Computed values

r2SCAN+rVV10 run on orthorhombic Sr₂ZnAsP (space group Cmc2₁) finished: occupation n_3p per P atom = 4.8, phosphorus 3p band centre (filled states only, valence band top at zero) = -1.66 eV
PET-OMat-S (machine-learned potential) run on tetragonal LaRuNAs (space group P4/nmm) finished: lowest optical-branch frequency at the BZ center (negative for an imaginary mode) = 71.39 cm-1
r2SCAN shifted to the HSE06 gap run on tetragonal PmCmV₂O₈ (space group I4̄m2) (remark: 4f levels left out) finished: photon energy at which the direct absorption coefficient reaches 1 μm⁻¹ = 4.47 eV, computed blueshift of the absorption onset from the bandgap = 0.34 eV, photon energy at which the direct absorption coefficient reaches 10 μm⁻¹ = 5.04 eV, direct absorption coefficient at 589 nm = 0.00 per μm, η_max of an ideal 0.5 μm thick solar cell (direct transitions only) = 0.0 %
r²SCAN run on VRuPd (space group Cmc21) finished: abs. cross section per particle volume (small sphere in water, 400–700 nm) = 8.1 μm²/μm³, abs. cross section per particle volume (small sphere in water, 700–1350 nm) = 2.8 μm²/μm³
r2SCAN shifted to the HSE06 gap run on hexagonal GdHS (space group P6̄m2) finished: computed blueshift of the absorption onset from the bandgap = 0.70 eV, photon energy at which the direct absorption coefficient reaches 10 μm⁻¹ = 3.66 eV, direct absorption coefficient at 589 nm = 0.00 per μm, η_max of an ideal 0.5 μm thick solar cell (direct transitions only) = 2.1 %
r²SCAN run on Cu6ZnO8 (space group Fm-3m) finished: compression modulus = 152 GPa
PET-OMAD-S+D3(BJ) (machine-learned potential) run on Li4SSe (space group R-3m) finished: volume per atom = 15.3 Å³/atom
r2SCAN with HSE06 band edges run on huntite-type neodymium gallium borate, native O interstitial (remark: further charges may be stable) finished: 0–0 transition energy for electron capture starting from charge state -1 = 3.41 eV, structural relaxation energy after a defect of charge -1 captures an electron = 1.31 eV, photoluminescence peak energy for radiative recombination of a conduction-band electron with the defect in charge state -1 = 2.10 eV, photoluminescence linewidth at 300 K for recombination of a conduction-band electron with the defect in charge state -1 = 0.93 eV
r²SCAN run on orthorhombic ordered Ba₀.₅Sr₀.₅La₂O₄ (space group Pmc2₁) finished: avg. Bader charge (Ba) = 1.52 e, avg. Bader charge (Sr) = 1.58 e, avg. Bader charge (La) = 2.06 e, avg. Bader charge (O) = -1.42 e
r²SCAN run on La3EuZr4O14 (space group R-3m) finished: hole eff. mass (ab plane) = 7.8 m0, mh* along c = 8.9 m0
r²SCAN run on trigonal intermetallic NbWCo₄ (space group P3̄m1) finished: cell length a = 4.670 Å, c lattice constant = 7.659 Å
r2SCAN+SOC run on monoclinic intermetallic Fe₃Co (space group P2/m) finished: μ_orb of Co (spins ∥ b) = 0.070 μB
HSE06 run on monoclinic scandium aluminum nitride (Sc₂AlN₃) (space group P2₁/m) (remark: doubtful: it includes the strain energy of another functional's geometry) finished: ΔEf = -1.78 eV/atom
r2SCAN+D3(BJ) run on rhombohedral platinum telluride (PtTe) (space group R3̄m) finished: volume per atom = 22.8 Å³/atom; vs observed: volume 22.65 Å³/atom (diffraction)
r²SCAN run on tetragonal samarium nickel antimonide (SmNiSb₂) (space group P4/nmm) finished: volume per atom = 23.0 Å³/atom
PBEsol run on monoclinic francium silver copper sulfide (FrAgCu₂S₂) (space group C2/c), C2/c-ordered finished: volume per atom = 28.5 Å³/atom
r²SCAN run on bixbyite gallium sesquioxide, neutral vacant Ga site (site 1 of 2), 40-site supercell finished: net spin magnetization integrated over the cell = 3 μB, maximum site-projected spin moment = 0.602 μB
r²SCAN run on tetragonal palladium tin telluride (Pd₁₅Sn₄Te) (space group P4/mmm) finished: resistivity × MFP, worst axis = 55.7 ×10⁻¹⁶ Ω m²
r2SCAN+rVV10 shifted to the HSE06 gap run on orthorhombic C₇H₇N₃ (space group Pca2₁) finished: photon energy at which the direct absorption coefficient reaches 1 μm⁻¹ = 3.29 eV, computed blueshift of the absorption onset from the bandgap = 0.02 eV, photon energy at which the direct absorption coefficient reaches 10 μm⁻¹ = 3.52 eV, direct absorption coefficient at 589 nm = 0.00 per μm, η_max of an ideal 0.5 μm thick solar cell (direct transitions only) = 2.4 %
HSE06 run on triclinic C₆H₉O₉P₃ (space group P1̄) finished: computed direct band gap = 5.00 eV, computed energy gap including spin-orbit interaction = 4.98 eV
r²SCAN run on triclinic lanthanum manganese iridium oxide (La₁₆MnIr₁₅O₄₈) (space group P1̄) finished: volume per atom = 12.7 Å³/atom
r²SCAN run on CoAl (space group P213) finished: volume per atom = 11.8 Å³/atom
r²SCAN run on Sc6Si2Se3S (space group C2/m) finished: unscreened Drude plasma frequency ħω_p = 3.81 eV, minimum unscreened ħω_p over polarizations = 3.34 eV, lowest plasmon energy ħω_pl = 17.77 eV, total solar absorptance of an opaque surface = 58 %, T_lum (film thickness 10 nm) = 40 %, hyperbolic bandwidth = 0.00 eV
r²SCAN run on orthorhombic intermetallic Y₂Co₃ (space group Cmce) finished: C44 = 35.3 GPa, C55 = 71.9 GPa, C66 = 27.9 GPa